## famatinite-type InGa3P4
DFT (PBEsol) results
theoretical direct gap E_g,dir: 1.325 eV

## hexagonal CdS, P = 4 GPa
TASK results
theoretical band gap E_g: 2.8 eV
expt.: CdS (hexagonal, P63mc) at ambient pressure: band gap 2.42 eV

## Ni3Sn4 in C2/m, #12, (110) face, 11.6 Å thick layer
optB88-vdW results
electron work function: 4.4 eV

## CaThAs2 in R-3m, #166
hybrid DFT (HSE06) results
theoretical band gap E_g: 0.7 eV

## MnO2 in P2/m, #10, transition: Curie
r2SCAN+U fit to orders results
width of the magnon spectrum from mapping the energies of magnetic orders onto a spin model: 39 meV
spin-wave stiffness constant from a fit to the energies of magnetic configurations: 42 meV Å²

## zinc-blende BP in F-43m, -4.5% biaxial strain in the (111) plane
GFN1-xTB (tight binding) results
m_e*: 0.51 m0
expt.: unstrained BP (zincblende, F-43m): electron mass 0.67 m_e (300 K)

## CaRhIr in Imma, #74
r2SCAN+rVV10 results
V/N: 17 A^3/atom

## WMo in P4/nmm, #129
PET-OMat-S (machine-learned potential) results
V/N: 16 A^3/atom

## ScPt2Sn2 in P-3m1, #164
DFT (r2SCAN) results
crystallographic density D_x: 10.68 g/cc
energy above the lowest-energy combination of other phases: 124 meV atom⁻¹
cohesive energy: 5.17 eV/atom
electronic DOS g(E_F): 0.56 per eV per atom

## BaMg2RhH8 in Pmmm, #47
r2SCAN+rVV10, from the optical spectrum results
intraband plasma energy ħω_p: 3.55 eV

## C54 TiSi2 in Fddd, #70
DFT (PBEsol) results
electrical resistivity due to phonon scattering at room temperature along the least resistive direction: 10.03 μΩ-cm
ratio of the largest to the smallest principal resistivity: 1.13
ρ(300 K) for 8 nm × 8 nm wire: 22.3 μΩ-cm

## Li3SBr in R3c, #161
DFT (r2SCAN) results
crystallographic density D_x: 2.31 g/cc
energy above the lowest-energy combination of other phases: 73 meV atom⁻¹
cohesive energy: 3.33 eV/atom

## K2O6BrCl in R3m, #160
SevenNet-0 (machine-learned potential) results
V/N: 19 A^3/atom

## Tl2ThF6 in P-62m, #189
optB86b-vdW results
formation enthalpy: -3.2 eV/atom

## KCrO2 in R-3m
DFT (PBE) results
magnetic moment per atom: 0.0 μB per atom

## InOCl in Pmmn
DFT (r2SCAN) results
crystallographic density D_x: 4.53 g/cc
energy above the lowest-energy combination of other phases: -11 meV atom⁻¹
cohesive energy: 3.84 eV/atom
expt.: density 4.64 g/cm³

## TaF5 in I4/m, #87
r2SCAN+rVV10 results
V/N: 13 A^3/atom
expt.: TaF5 (C2/m): volume 14.23 Å³/atom (diffraction)

## DyCuOTe in P4/nmm
DFT (r2SCAN) results
V/N: 19 A^3/atom

## InGa3Se2S2 in P3m1, #156, P = 3 GPa
PBE+D3(BJ) results
V/N: 22 A^3/atom

## GaZrSe in Pnma, (102) surface
r2SCAN+rVV10 results
surface energy per unit area: 0.9 J/m²

## Rb2AgPdCl6 in Fm-3m, #225
r2SCAN+rVV10 results
remark: the magnetic order is undecided
magnetic moment per atom: 0.1 μB per atom

## cubic BaF2, biaxial ε_∥ = -2%, (111) plane
DFT (PBEsol) results
remark: without LO-TO splitting
top zone-centre optical mode: 257 cm^-1
expt.: unstrained BaF2 (fluorite, Fm-3m): highest zone-centre phonon 240.9 cm⁻¹ (single crystal, 300 K, Raman spectroscopy)

## YAl in Pm-3m
PET-OMAD, quasi-harmonic to first order, on a structure that the potential relaxed and DFT didn't results
α_c (300 K, MLIP): 13.3 ppm/°C

## HfNCl in R-3m, #166, nanosheet, 1-layer-thick film
MACE-MPA-0+D3(BJ) (machine-learned potential) results
cleavage energy: 0.4 J/m²